{"compound": "Ti3NbC3N", "space_group": "Pm-3m", "method": "r²SCAN", "ΔHf [eV atom⁻¹]": -1.17}
{"compound": "CdHgZn4Se6", "space_group": "P3m1", "method": "MACE-MPA-0+D3(BJ) (machine-learned potential)", "incompressibility [GPa]": 59}
{"compound": "Y2TiIr4Ga3", "space_group": "P-4m2", "method": "r²SCAN", "DOS at the Fermi level [per eV per atom]": 0.49}
{"compound": "VW3Cr2B4", "space_group": "Amm2", "method": "r²SCAN", "2p orbital population per B atom (occupied states)": 2.6, "occupied B 2p band centre relative to EF [eV]": -5.02}
{"compound": "BaSrPtGe", "space_group": "R3m", "method": "r2SCAN+rVV10", "ΔHf [eV atom⁻¹]": -0.75}
{"compound": "LiMoP2O7", "space_group": "P21", "method": "r2SCAN+U", "E_hull [meV/atom]": 0.0, "calculated density [g/cm3]": 3.32}
{"compound": "YGaTe3", "space_group": "Ama2", "system": "electrons", "method": "r2SCAN + SOC", "remark": "The undoped crystal's own electrons and holes change the coefficient by 10 μV/K or more up to 10¹⁸ per cm³ at 600 K and up to 10¹⁹ at 900 K, and the second set's often at heavier doping and lower temperature too. Those values hang on the gap, and on giving electrons and holes the same relaxation time. r2SCAN usually makes a gap too narrow. HSE06 gives these bands a gap of 0.84 eV", "maximum PF/τ at 300 K with a Seebeck coefficient of at least 100 μV/K in magnitude [×10¹⁰ W/(m K² s)]": 2.7, "maximum PF/τ at 600 K with a Seebeck coefficient of at least 100 μV/K in magnitude [×10¹⁰ W/(m K² s)]": 16}
{"compound": "P4/mmm BaNb7O9(001) on P63/mmc InSe(0001)", "method": "r2SCAN+rVV10 with HSE06 band edges", "remark": "this method failed a lab check: a barrier's change between two metals on one substrate", "n-SBH [eV]": -0.61, "p-SBH [eV]": 1.74}
{"compound": "AlBP2", "space_group": "P-4m2", "method": "PBEsol", "lowest optical-branch frequency at the BZ center (negative for an imaginary mode) [1/cm]": 100.6}
{"compound": "ScCuSi", "space_group": "P-62m", "system": "negative charge carriers (e⁻)", "method": "r2SCAN + SOC", "remark": "The undoped crystal's own electrons and holes change the coefficient by 10 μV/K or more up to 10²¹ per cm³ at 300 K, up to 10²¹ at 600 K and up to 10²¹ at 900 K, and the second set's often at heavier doping and lower temperature too. Those values hang on the overlap, and on giving electrons and holes the same relaxation time. r2SCAN can close a real gap. HSE06 gives these bands no gap", "S (900 K, doping 1e+18 cm⁻³) [μV/K]": -4, "S (900 K, doping 1e+19 cm⁻³) [μV/K]": -4, "S (900 K, doping 1e+20 cm⁻³) [μV/K]": -5, "S (900 K, doping 1e+21 cm⁻³) [μV/K]": -8}
{"compound": "Cs3RbAg2Sb2", "space_group": "Pm", "method": "r2SCAN+rVV10", "E_hull [meV/atom]": 4, "crystal binding energy relative to isolated atoms [eV atom⁻¹]": 2.38, "calculated density [g/cm3]": 4.91, "DFT+SOC formation energy [eV atom⁻¹]": -0.492}
{"compound": "amorphous Ge44Te50Se6", "method": "r2SCAN+rVV10", "remark": "a learned potential made the glass", "harmonic vibrational heat capacity per unit mass at 100 K [kJ/(kg K)]": 0.194, "harmonic vibrational heat capacity per unit mass at 150 K [kJ/(kg K)]": 0.220, "harmonic vibrational heat capacity per unit mass at 200 K [kJ/(kg K)]": 0.231, "harmonic vibrational heat capacity per unit mass at 250 K [kJ/(kg K)]": 0.237, "harmonic vibrational heat capacity per unit mass at 300 K [kJ/(kg K)]": 0.240, "harmonic vibrational heat capacity per unit mass at 400 K [kJ/(kg K)]": 0.244}
{"compound": "Ba2Zr7O16", "space_group": "R-3", "system": "at 300 K", "method": "r²SCAN", "force from third-order IFCs as % of that from second-order IFCs at classical thermal displacements": 13, "Γ_4ph as a percentage of Γ_total for heat-carrying phonons": 4, "Wigner coherence term as a percentage of total κL": 14}
{"compound": "monoclinic Ga2O3", "system": "complex formed by a carbon-for-oxygen substitution and a lithium-for-gallium substitution (C_O–Li_Ga)", "method": "HSE06", "remark": "C_O–Li_Ga(-2) has rearranged away from the named sites", "pair binding energy for (C_O–Li_Ga)^{2-} formed from C_O^{0} + Li_Ga^{2-} (positive means attraction) [eV]": -0.34}
{"compound": "C13H16Cl3NO7", "space_group": "P-1", "method": "r2SCAN+rVV10", "E_hull [meV/atom]": 245, "crystal binding energy relative to isolated atoms [eV atom⁻¹]": 4.61, "calculated density [g/cm3]": 1.68}
{"compound": "SrMgNiGe2", "space_group": "I-4m2", "method": "r²SCAN", "colour parameter L*": 75, "a*": -8, "yellowness (b*)": 1, "C*ab": 8}
{"compound": "(Ta2O5)0.462(BaO)0.308(La2O3)0.077(SiO2)0.154 glass", "method": "r2SCAN+rVV10", "remark": "a learned potential made the glass; this method failed its lab check; its conductivities tend to be low", "κAF(300 K) [W m⁻¹ K⁻¹]": 0.563, "thermal diffusivity at 300 K [mm²/s]": 0.269}
{"compound": "Heusler Co2NbAl", "method": "r²SCAN", "calculated band gap [eV]": 0.00}
{"compound": "SrGdFe4C4", "space_group": "P4/mmm", "method": "r²SCAN", "saturation magnetization [T]": 0.65, "spin polarization P at the Fermi energy [%]": -3}
{"compound": "Si11Te89 glass", "method": "r2SCAN+rVV10", "remark": "a learned potential made the glass; this method failed its lab check; its conductivities tend to be low", "600 K thermal conductivity by the Allen-Feldman (AF) method [W m⁻¹ K⁻¹]": 0.129}
{"compound": "Ca7Cu17O24", "space_group": "Pm", "method": "r²SCAN", "shear modulus [GPa]": 33.9, "elastic modulus [GPa]": 87.8, "Poisson's ratio ν": 0.30, "calculated density [g/cm3]": 5.07, "bulk modulus (K) [GPa]": 61.7, "universal anisotropy": 3.2}
{"compound": "Sr2Pt4Al3Si", "space_group": "C222", "system": "neutral missing platinum atom (V_Pt) (site 3 of 3), 30-atom supercell, referenced to the pure elements", "method": "PET-MAD-S 1.6 (machine-learned potential)", "defect formation enthalpy ΔHf [eV]": 3.03}
{"compound": "Zn4TeSSe2", "space_group": "P1", "method": "PET-OMat-S (machine-learned potential)", "ΔHf [eV atom⁻¹]": -0.65}
{"compound": "Sc4Pd2Zn5", "space_group": "P2/m", "method": "r²SCAN", "small-sphere absorption in water over the 400–700 nm range [μm²/μm³]": 23, "small-sphere absorption in water over the 700–1350 nm range [μm²/μm³]": 4.5}
{"compound": "zincblende MgS", "method": "r²SCAN", "Debye-averaged speed of sound [km/s]": 3.54, "maximum sound velocity over all directions [km/s]": 7.07, "minimum acoustic velocity v_min over all propagation directions [km/s]": 2.36, "longitudinal acoustic impedance of the polycrystalline aggregate [MRayl]": 13.6, "Cahill–Watson–Pohl κL,min at T = 300 K [W m⁻¹ K⁻¹]": 0.80}
{"compound": "Bi2Te2Se(0001) (R-3m) covered by PbTiO3(100) (P4mm)", "method": "r2SCAN+rVV10", "work of separation per unit area [J/m^2]": 0.38, "shortest interatomic distance across the interface [angstrom]": 3.27, "interfacial dipole shift [eV]": 0.49}
{"compound": "IrAu3", "space_group": "I4/mmm", "method": "PBEsol", "lowest optical-branch frequency at the BZ center (negative for an imaginary mode) [1/cm]": 102.6, "phonon-limited basal-plane resistivity at 300 K [μΩ-cm]": 14.48, "300 K lattice-scattering resistivity along c [μΩ-cm]": 17.68, "electron-phonon coupling parameter": 0.245, "electron MFP at 300 K [nm]": 7.955}
{"compound": "CsNbO3", "space_group": "P4mm", "measured": "CsNbO3 (P21/c): volume = 18.67 Å³/atom (diffraction)", "method": "PBEsol", "average volume per atom [Å³/atom]": 17.6}
{"compound": "SrCrIrP2", "space_group": "I-4m2", "method": "r²SCAN", "Sr 4d projected DOS at the Fermi level (states/eV per Sr atom)": 0.22, "Cr 3d projected DOS at the Fermi level (states/eV per Cr atom)": 0.43, "Ir 5d projected DOS at the Fermi level (states/eV per Ir atom)": 0.44, "P 3p projected DOS at the Fermi level (states/eV per P atom)": 0.22}
{"compound": "Ba3Y3ScTe8", "space_group": "R-3m", "method": "HSE06", "calculated band gap [eV]": 0.00}
{"compound": "InGa2Al3Sb6", "space_group": "P3m1", "system": "+1% biaxial strain in the (11-20) plane", "method": "HSE06", "calculated Eg (direct) [eV]": 0.644, "strain energy [meV/atom]": 2.114, "⟨σ∥⟩ (tension positive) [GPa]": 1.112}
{"compound": "Ba6Te5", "space_group": "C2/m", "method": "r2SCAN+rVV10", "saturation magnetization [T]": 0.020, "spin polarization P at the Fermi energy [%]": -26}